First-principles data

Formula  Space group  System  Theory  Remark  Result  measured
C10H14CuN2O6Se  P-1  -  r2SCAN+rVV10  -  energy above the convex hull 225 meV/atom; cohesive energy Ec 4.62 eV/atom; calculated density 2.11 g/cm^3  -
InAl5As5Sb  Cm  point defect V_As[0] (site 2 of 5), simulation box of 36 atoms  DFT (LDA)  doubtful  calculated largest gap near EF 0.294 eV  -
rutile FeF2  -  -  GW (G0W0@r2SCAN)  -  calculated minimum direct band gap 4.33 eV; calculated band gap with SOC 4.09 eV; Z(VBM) 0.71; spectral weight of the quasiparticle peak at the CBM 0.83  -
Ti2NiPtAl2  P-6m2  -  DFT-r2SCAN  -  average atomic basin volume of titanium from Bader analysis 10.7 Å³; average atomic basin volume of nickel from Bader analysis 20.2 Å³; average atomic basin volume of platinum from Bader analysis 29.2 Å³; average atomic basin volume of aluminum from Bader analysis 8.5 Å³  -
a-Ga14Te22Se64  -  -  r2SCAN+rVV10  a learned potential made the glass  mass density (ρ) 4.820 g/cm^3; Young's modulus of elasticity 19.956 GPa; mean coordination number 2.450; avg. bond length 2.484 Å; formation energy per atom -0.146 eV/atom  -
MnP2O7  P21/c  (010)-oriented surface, O-terminated, with O beneath  r2SCAN+U  -  outward relaxation of surface O atoms relative to the slab center 0.34 Å  -
CuSbTe  C2/m  -  r2SCAN+rVV10  -  Vzz(Cu) 6.79 ×10²¹ V/m²; copper electric field gradient (EFG) asymmetry parameter 0.48; magnitude of the Cu quadrupole coupling constant 36.1 MHz; highest Cu NQR frequency 18.8 MHz; Vzz(Sb) -19.4 ×10²¹ V/m²; antimony electric field gradient (EFG) asymmetry parameter 0.97  -
SiO2  Ibam  P = 6 GPa  HSE06+D3  -  wavenumber of the lowest-lying optical phonon at the Brillouin zone centre (negative if imaginary) 243.1 1/cm  -
LaCu2Al  P63/mmc  -  DFT-r2SCAN  -  magnitude of the Cu quadrupole coupling constant 35.7 MHz; highest Cu NQR frequency 17.8 MHz; Vzz(Al) 1.88 ×10²¹ V/m²; aluminum electric field gradient (EFG) asymmetry parameter 0.00; magnitude of the Al quadrupole coupling constant 6.68 MHz; highest Al NQR frequency 2.00 MHz  -
KTaP2O6(P2O7)  P212121  point defect H_i  DD-RSH-CAM  -  (+/0) CTL above the VBM 6.04 eV; (+/0) CTL below the CBM 2.01 eV; (0/-) CTL above the VBM 7.16 eV; (0/-) CTL below the CBM 0.89 eV  -
NbCoRuAl  F-43m  -  DFT-r2SCAN  -  ⟨q_Bader⟩(Nb) 1.18 e; ⟨q_Bader⟩(Co) -0.74 e; ⟨q_Bader⟩(Ru) -2.12 e; ⟨q_Bader⟩(Al) 1.68 e  -
CaFe2O4-type NaTi2O4  -  -  r2SCAN+U  -  atomic volume 10.5 Å³/atom  volume 10.51 Å³/atom (diffraction)
Pd3NiSiGe3  Pm  -  DFT-PBEsol  -  formation enthalpy -0.49 eV/atom  -
K2Zn5P4  Cmcm  -  DFT-r2SCAN  -  energy separation between the two highest valence bands 0.00 eV  -
Ba3Pd4Sb4  Pmmm  121Sb Mössbauer spectrum  r2SCAN+rVV10  -  site-averaged isomer shift δIS (rel. to InSb) 0.96 mm/s  -
CdAlAsSe  R3m  -  r2SCAN+rVV10  -  total magnetic moment per atom 0.00 Bohr magnetons per atom  -
K2OsBr2Cl4  C2/m  -  r2SCAN+rVV10 shifted to the HSE06 gap  -  long-wavelength index of refraction 2.02; electronic dielectric constant 4.09; 589 nm refractive index 2.11; long-wavelength refractive-index anisotropy 0.100; Δn(589 nm) 0.451; photon energy at which the direct absorption coefficient reaches 1 μm⁻¹ 1.52 eV  -
Ca3Cu2O4Br2  I4/mmm  at 300 K  r2SCAN+rVV10  -  cutoff frequency for 50% of the phonon heat transport in 100 nm grains 123 1/cm; cutoff frequency for 90% of the phonon heat transport in 100 nm grains 329 1/cm  -
ZnO  P3m1  -  TASK  -  calculated Eg 2.06 eV  ZnO (P63mc): band gap 3.2 eV (bulk)
Zr3RuCu  Cmcm  -  DFT-r2SCAN  -  magnitude of the Cu quadrupole coupling constant 11.6 MHz; highest Cu NQR frequency 5.80 MHz  -
BaZr2F10  C2/c  -  DFT-r2SCAN  -  Ba-projected mean phonon frequency 91 1/cm; Zr-projected mean phonon frequency 249 1/cm; F-projected mean phonon frequency 289 1/cm  -
La5Y5Sc2  C2/m  -  DFT-r2SCAN  -  total magnetic moment per atom 0.00 Bohr magnetons per atom  -
Zn6Ga8Al  P-31m  -  DFT-r2SCAN  -  unscreened free-carrier plasma energy ħω_p 8.71 eV; minimum principal-axis bare plasma energy ħω_p,min 7.82 eV; lowest plasmon excitation energy 13.14 eV; −ε1/ε2 at 633 nm 1.3; solar absorptance αs (opaque) 14 %; light transmittance τv of a 10 nm layer 11 %  -
CsVP2S7  C2  -  DFT-r2SCAN  -  spacing between the uppermost valence band and the next one of like spin 0.17 eV  -